Computed values

DFT-r2SCAN run on monoclinic Na4AgPd3O8 (C2/m) finished: energy separation to the next valence band of the same spin = 0.15 eV
r²SCAN+rVV10 run on orthorhombic Rb2ZrS3 (Cmcm) finished: electron effective mass along c = 0.32 m0, electron mass parallel to the a-axis = 2.5 m0, conduction-band effective mass along b = 5.7 m0
DFT-r2SCAN run on ScMoGe (P4/nmm) finished: color coordinate L* = 78, redness (a*) = 6, CIELAB b* = -4, CIE 1976 a,b chroma = 7
DFT-PBEsol run on RbPSe6 (Pca21) finished: cell volume per atom = 28.2 Å^3/atom [experimental value: volume = 28.92 Å³/atom (293 K, diffraction)]